Simulation summary

compound; space group; system; lab value; method; remark; result
La3Cu4Zn7; C2/m; -; -; r2SCAN; -; bulk modulus K 78 GPa
Cu2HgSnTe4; Ama2; -; -; PBEsol; -; formation energy from the elements -0.10 eV atom⁻¹
Cs2Mn3Se4; Ibam; -; -; HSE06; -; theoretical minimum direct energy gap 3.36 eV
Mg2SeS; R-3m; Al_{Mg}; -; r2SCAN with HSE06 band edges; -; PL FWHM (300 K, hole capture, initial charge 0) 0.44 eV
Sr2PtAlO6; P-1; -; -; r2SCAN; without LO-TO splitting; highest Γ-point phonon frequency 798 cm⁻¹
ScNbO4 (010) covered by KO (111); -; -; -; r2SCAN+rVV10 with HSE06 band edges; -; "hole barrier from KO into ScNbO4 2.86 eV; electron barrier from ScNbO4 into KO 1.96 eV"
Pt3Ga2Ge; P2_1/m; -; -; r2SCAN; -; "real part of the dielectric function at 633 nm -0.89; ε″(633 nm) 22"
antifluorite Rb2Se; -; -; -; r2SCAN+rVV10 shifted to the HSE06 gap; -; "long-wavelength refractive index 1.82; electronic part of the relative permittivity (εel) 3.30; index of refraction at 589 nm 1.91; Abbe's number 10; direct absorption edge (α = 1 μm⁻¹) 3.07 eV; theoretical absorption threshold measured from the band-gap energy 0.35 eV"
Fe2Co8Ni; C2/m; -; -; r2SCAN; -; "EFG tensor eigenvalue Vzz for Fe 1.34 ×10²¹ V/m²; EFG asymmetry parameter η at the Fe site 0.61; EFG tensor eigenvalue Vzz for Ni -2.11 ×10²¹ V/m²; EFG asymmetry parameter η at the Ni site 0.39; Ni NQCC (absolute value) 8.27 MHz; highest nuclear quadrupole resonance frequency of nickel 4.24 MHz"
Rb2NbSCl5; I4mm; -; -; r2SCAN+rVV10; -; "hole effective mass in the ab plane 3.3 m_0; c-axis hole mass mh,c 1.1 m_0"
CrFeCoRu; I-4m2; superlattice, 3/3 stacking; -; r2SCAN; doubtful; formation energy from the elements 0.12 eV atom⁻¹
CeRhSb; Pnma; -; -; r2SCAN; -; "volume-normalized absorption cross section of a small nanosphere in water (400–700 nm) 14 μm²/μm³; volume-normalized absorption cross section of a small nanosphere in water (700–1350 nm) 5.6 μm²/μm³"
Ca2TaIr3; P6_3/mmc; -; -; r2SCAN; -; "dNN(Ta–Ir) 2.63 angstrom; dNN(Ca–Ca) 2.90 angstrom"
NaPaAs2; R-3m; -; -; HSE06; -; "theoretical minimum direct energy gap 1.87 eV; theoretical band gap including spin-orbit coupling 1.76 eV; theoretical min. direct gap (incl. SOC) 1.80 eV"
YSc3O6; R3; -; -; PBEsol; -; magnetic moment 0.00 μB per atom
Ba2InGaO5; Imma; N_{O}, Wyckoff position 4c at (0.25, 0.25, 0.25); -; DD-RSH-CAM; -; "charge-state transition level (0/-) referenced to the VBM 2.36 eV; charge-state transition level (0/-) under the CBM 1.77 eV"
byströmite (MgSb2O6); -; -; optical gap = 4.05 eV (the middle of three measurements from 3.86 to 4.3 eV, at an unstated temperature); HSE06; -; theoretical band gap Eg 3.20 eV
delafossite CuAlO2; R-3m; Mg on Cu's site; -; r2SCAN with HSE06 band edges; -; PL FWHM (300 K, hole capture, initial charge 0) 0.37 eV
LaTaO4; Cmc2_1; Vac_{La}, optimal growth conditions for forming the defect; -; r2SCAN with HSE06 band edges; "further charges may be stable; The perfect crystal gains by a distortion that a defect or a carrier set off in the larger supercell, so it is probably unstable at 0 K, and these numbers are for the undistorted form"; defect formation enthalpy with the Fermi energy at midgap 1.95 eV
HgS; C2; -; HgS (α (cinnabar, hexagonal), P3121): band gap = 2.0 eV; DSH; -; theoretical band gap Eg 2.15 eV
Ti1.167V3.833Te4; I4/m; random solid solution; -; r2SCAN; The cell didn't keep the structure that is given, since the atoms of one kind of site moved 0.19 Å together and it was strained by 4%, so its values are those of a distorted form; cell volume per atom 22.3 Å³ per atom
Nb6VGa; Pm-3; -; -; r2SCAN; -; bulk modulus K 172 GPa
CdI2-type GeI2; -; -; GeI2 (P-6m2): volume = 32.94 Å³/atom (diffraction); LDA; -; cell volume per atom 33.0 Å³ per atom
Zr (0001)/Bi2TeO5 (100); -; -; -; r2SCAN+rVV10; this method failed a lab check: work of separation; ideal work of separation (W_sep) 5.19 J/m^2
a-SnGaInOx (Sn:Ga:In = 55:35:10); -; -; -; r2SCAN; a learned potential made the glass; dielectric constant κ (static) 13.363
Co3Ni7; C2/m; -; -; r2SCAN; -; "mean interband contribution to Im ε between 800 and 2500 nm 40.5; volume-normalized absorption cross-section of a small spherical particle in water, averaged over λ = 700–1350 nm 3.6 μm² per μm³; volume-normalized absorption cross-section of a small spherical particle in water, averaged over λ = 400–700 nm 12.0 μm² per μm³"
HfZrPdAg; P4mm; -; -; r2SCAN; -; "dNN(Hf–Pd) 2.78 angstrom; dNN(Pd–Ag) 2.87 angstrom; dNN(Zr–Ag) 2.92 angstrom"
Fr2CsH3; I4/mmm; -; -; r2SCAN; -; low-frequency dielectric constant 9.8
LaPd10Cu2; Fmmm; -; -; r2SCAN; -; "spectral extent of optical hyperbolicity 0.00 eV; average imaginary part of the interband relative permittivity (800–2500 nm) 44"
Ba2AlNpS6; Fm-3m; -; -; r2SCAN; -; "volume-normalized absorption cross section of a small nanosphere in water (400–700 nm) 11 μm²/μm³; volume-normalized absorption cross section of a small nanosphere in water (700–1350 nm) 5.6 μm²/μm³"
Ta2P3; C2/m; at the lattice parameters of W2P3; -; HSE06; -; theoretical band gap Eg 0.00 eV
SmFe4P12; Im-3; -; -; r2SCAN; -; "CIELAB lightness L* 74; a* (CIELAB colour) 1; colour coordinate b* 1; CIELAB chroma C* 2"